First-principles data

When triclinic KNi2O4 (P-1) is calculated with r2SCAN+U, the hull distance is 45 meV atom⁻¹ and the mass density is 4.17 g/cm³. We ran DFT (r2SCAN) on NbMn4Rh (F-43m) and found that its real part ε_1 of the complex permittivity for 633 nm light is 0.08 and its optical dielectric constant (imaginary part, 633 nm) is 32. We ran r2SCAN+U on NaMn2CrCl8 (P2/m) and found that its m*_DOS (electrons) is 1.4 m₀, its CB effective density of states at room temperature is 4e+19 per cm³, its E(next same-spin CB) − E(lowest CB) is 0.53 eV, its E_CBM(opposite spin) − E_CBM is 1.65 eV, its hole effective mass m_p* is 2.5 m₀ and its m_h* (DOS) is 3.3 m₀. We ran r2SCAN+rVV10 on orthorhombic SrLaAgTe3 (Pnma) and found that its hull distance is 35 meV atom⁻¹, its cohesive energy E_c is 4.27 eV atom⁻¹, its mass density is 6.27 g/cm³ and its SOC-corrected formation energy is -1.459 eV atom⁻¹. When Y2Cu2O2TeS (P4mm) is calculated with DFT (r2SCAN), the hole effective mass in the ab plane is 0.44 m₀ and the effective hole mass along the crystallographic c axis is 4.0 m₀. We ran DFT (r2SCAN) on tetragonal TiMn2C (P4/nmm) and found that its real part ε_1 of the complex permittivity for 633 nm light is 7.0 and its optical dielectric constant (imaginary part, 633 nm) is 19. When monoclinic BaSF (C2/m) is calculated with DFT (r2SCAN), the pressure shift rate of the highest-frequency vibrational mode is 5.5 cm-1/GPa, the Grueneisen coefficient of the highest-lying vibrational mode is 0.52, the γ_min for phonon modes with ω ≥ 50 cm-1 is 0.4 and the K_0 is 47 GPa. When Ba2La3Si3O12F (P63/m) is calculated with DFT (r2SCAN), the second-order elastic constant C11 is 177 GPa, the second-order elastic constant C12 is 82.6 GPa, the second-order elastic constant C13 is 68.1 GPa, the second-order elastic constant C33 is 177 GPa and the second-order elastic constant C44 is 47.3 GPa. When monoclinic SrPt2InGe (P2_1/m) is calculated with DFT (r2SCAN), the Fermi-level DOS including spin-orbit effects is 0.46 per eV per atom. We ran DFT (r2SCAN) on orthorhombic Y2Ni2Ga (Immm) and found that its mean Bader effective charge Q_B of Y is 1.53 e, its mean Bader effective charge Q_B of Ni is -1.11 e and its mean Bader effective charge Q_B of Ga is -0.83 e. We ran DFT-PBEsol on rhombohedral sodium bismuth titanate (NaBiTi2O6) (R3) and found that its volume per atom is 11.6 Å³/atom. When the point defect N_O in tetragonal Ag6SiO4(SeO4) (I4_1/amd) (16h site at (0, 0.06, 0.82)) is calculated with hybrid DFT (HSE06), the acceptor ionization energy (0/-1) is 0.77 eV and the (0/-1) defect level below the bottom of the conduction band is 0.04 eV. When the point defect Tb_Cd in tetragonal Cd5OS4 (I-4m2) (on the 4e position, fractional coordinates 0, 0, 0.22) is calculated with hybrid DFT (HSE06) (remark: 4f levels left out), the (+1/0) defect level above the top of the valence band is 1.72 eV and the donor ionization energy (+1/0) is 0.02 eV. We ran r2SCAN + spin-orbit coupling on monoclinic V2Ni6Ru (C2/m) and found that its m_orb(V) for M ∥ b is -0.005 Bohr magnetons. We ran DFT (r2SCAN) on monoclinic Mg8In2Ga (C2/m) and found that its bare intraband plasma frequency ħω_p is 6.87 eV, its ħω of the lowest plasmon is 11.58 eV, its quasi-static Q_LSPR (−ε_1/ε_2) at 633 nm is 2.0, its percentage of solar radiation absorbed by an opaque slab is 14 %, its luminous transmittance T_lum for a 10 nm thin film is 17 % and its width of the photon-energy range with hyperbolic dispersion is 0.00 eV. We ran DFT (r2SCAN) on orthorhombic CsAgF5 (Immm) and found that its net magnetic moment μ is 0.00 μ_B/atom. When cubic Zr6RhNi (Pm-3) is calculated with DFT-PBEsol (remark: without LO-TO splitting), the ω_max(Γ) is 245 cm⁻¹. We ran r2SCAN+rVV10 on monoclinic C8H7ClO2 (P2_1/c) and found that its hull distance is 188 meV atom⁻¹, its cohesive energy E_c is 5.02 eV atom⁻¹ and its mass density is 1.53 g/cm³. When tetragonal AgCu2AsS4(001) surface (I-42m) (a half layer of Cu termination above 2 S, from the bulk band edges) is calculated with hybrid DFT (HSE06), the surface ionization potential (IP) is 5.44 eV. When orthorhombic SrNiC2(102) surface (Amm2) (2 C termination above Sr) is calculated with DFT (r2SCAN), the work function φ is 2.54 eV. When W on Hf's site in amorphous HfSiO4 (mean over sites) is calculated with hybrid DFT (HSE06) (remark: this method missed its lab check; a learned potential made the glass; often inside a band), the 0 → -1 charge transition level above the valence band top, atoms fixed in the relaxed structure of charge state 0 is 5.98 eV and the vertical transition level (0 → -1), depth below the conduction band minimum is -0.04 eV. We ran r2SCAN+rVV10 on Sr3SnN (Pm-3m) and found that its Bader volume averaged over Sr sites is 20.8 Å³, its Bader volume averaged over Sn sites is 58.3 Å³ and its Bader volume averaged over N sites is 21.0 Å³. We ran DFT (r2SCAN) on Bi substituting for Sb in MnSb2O6 (P-31m) (25% Bi) (remark: doubtful) and found that its theoretical widest DOS gap near the Fermi level E_F is 0.327 eV. Measurements on MnSb2O6 (P321) find a band gap of 1.78 eV (nanostructure, photoacoustic spectroscopy). We ran r2SCAN+U shifted to the HSE06 gap on Ag2MnFe2(PO4)3 (C2/c) and found that its principal refractive index at 589 nm (11° from b) is 1.61, its refractive index at 589 nm at 21° to the c axis is 1.70 and its n (λ = 589 nm, E at 41° to a) is 1.93. We ran DFT (r2SCAN) on orthorhombic LaSn (Cmcm) and found that its one-dimensional rms displacement of La atoms at 0 K is 0.037 Å and its one-dimensional rms displacement of Sn atoms at 0 K is 0.040 Å. When ThCr2Si2-type BaPd2As2 (I4/mmm) is calculated with DFT (r2SCAN), the plasma energy is 4.74 eV, the v_F,rms is 6.57 ×10⁵ m/s, the ρλ is 14.7 ×10⁻¹⁶ Ω m², the lowest Drude plasma frequency is 4.29 eV, the largest intraband plasma frequency is 5.54 eV and the electrical resistivity times electron mean free path (ρ·λ) for transport along the best axis is 11.5 ×10⁻¹⁶ Ω m². We ran r2SCAN+U on triclinic FeScW2O8 (P-1) and found that its mass density is 7.21 g/cm³. When h-gallium telluride is calculated with r2SCAN+rVV10, the pressure shift rate of the highest-frequency vibrational mode is 5.7 cm-1/GPa, the Grueneisen coefficient of the highest-lying vibrational mode is 0.45, the γ_min for phonon modes with ω ≥ 50 cm-1 is 0.32 and the K_0 is 23 GPa. As measured, GaTe (C2/m) has a bulk modulus of 36.1 GPa (high-pressure diffraction). We ran r2SCAN + spin-orbit coupling on holes in the valence band of orthorhombic lead sulfate (PbSO4) (Pnma) and found that its 900 K Seebeck coefficient when doped to 1e+18 carriers per cubic centimeter is 820 μV/K, its 900 K Seebeck coefficient when doped to 1e+19 carriers per cubic centimeter is 621 μV/K, its 900 K Seebeck coefficient when doped to 1e+20 carriers per cubic centimeter is 423 μV/K and its 900 K Seebeck coefficient when doped to 1e+21 carriers per cubic centimeter is 226 μV/K. We ran DFT (r2SCAN) on Bi4O7 (P-1) and found that its ω_LO,max is 639 cm⁻¹. We ran PBEsol+DMFT on tetragonal Mn2SnAl (P4/mmm) and found that its largest lasting magnetic moment of any d shell in the paramagnetic regime is 2.165 Bohr magnetons and its maximum instantaneous local moment of a d shell is 2.721 Bohr magnetons. We ran DFT (r2SCAN) on the point defect Mn_V in B2 VRu (Pm-3m) (doped with 6.25% manganese) (remark: doubtful: the cells may be in different spin or electronic states, so their differences needn't come from the stated change) and found that its electronic density of states near the Fermi level (within about 0.4 eV) is 0.955 states/eV per atom.